Calculated properties

compound & symmetry & system & measured & method & remark & result \\
\hline
Y3PSb2 & I4/mmm & - & - & DFT (LDA) & - & mean atomic volume 25.6 Å³/atom \\
rock-salt CaO & Fm-3m & +1.6% uniaxial strain along [110], other dimensions held & unstrained CaO (Fm-3m): highest zone-centre phonon 311 cm⁻¹ & r2SCAN+D3(BJ) & without LO-TO splitting & ω_max(Γ) 295 1/cm \\